Formula	Space group	System	Theory	Remark	Bulk modulus [GPa]	observed
VNiP	P-62m	no spin	DFT (r2SCAN)	-	227	-
BaGe₂P₂	P4₂mc	-	DFT (r2SCAN)	-	54	-
IrAsSe	P2₁3	-	DFT (r2SCAN)	-	168	-
B2 MgAg	Pm-3m	-	DFT (r2SCAN)	-	70	bulk modulus = 66.2 GPa (beta', single crystal, 250 K, from single-crystal elastic constants)
tetragonal barium molybdate(VI)	-	-	DFT (r2SCAN)	-	63	bulk modulus = 56 GPa (scheelite, high-pressure synchrotron powder X-ray diffraction)
BeMgZnTe₃	P3m1	-	DFT (PBEsol)	-	47	-
barium zirconium borate (BaZr(BO₃)₂)	R3̄c	-	DFT (r2SCAN)	-	98	-
Mg₃Au₂In₄	I4/mmm	-	DFT (PBE)	-	45	-
Zn₂STe	R3m	+1.5% biaxial strain in the (0001) plane	DFT (PBEsol)	-	55	-
GaBPSb	P3m1	-	PET-OMAD-S (machine-learned potential)	-	87	-
CsCl-type IrGa	Pm-3m	-	DFT (PBE)	doubtful: differences from other cells or methods may come from unequal k-meshes, smearings or other settings	218	-
NbMoCSi	P3m1	-	DFT (PBEsol)	-	240	-
ScTi₂BeC₄	Immm	-	DFT (r2SCAN)	-	217	-
beta-brass (CuZn)	Pm3̄m	-	DFT (LDA)	-	152	bulk modulus = 116.2 GPa (298 K, adiabatic)
L21 TiCu₂Al	-	-	DFT (LDA)	-	162	-
BaMnPBi	I4/mmm	-	PET-OMat-S (machine-learned potential)	-	25	-
beta-trimagnesium diarsenide	-	-	PET-OMAD-S (machine-learned potential)	-	54	-
Sr₃SnTe₄	Pm3̄m	-	PET-OMAD-S (machine-learned potential)	-	37	-
Ag₂CuAl	P3m1	-	DFT (r2SCAN)	-	113	-
Mo₂GeSi	Fm3̄m	-	DFT (PBEsol)	-	217	-
YMo4C4	I4/m	no spin	DFT (r2SCAN)	-	206	-
ZnCdSe₂	P4̄m2	-	PET-OMAD-S (machine-learned potential)	-	56	-
TaRhCo₂	P4/mmm	-	PET-OMAD-S (machine-learned potential)	-	244	-
YInN₂	P3m1	-	DFT (PBEsol)	-	113	-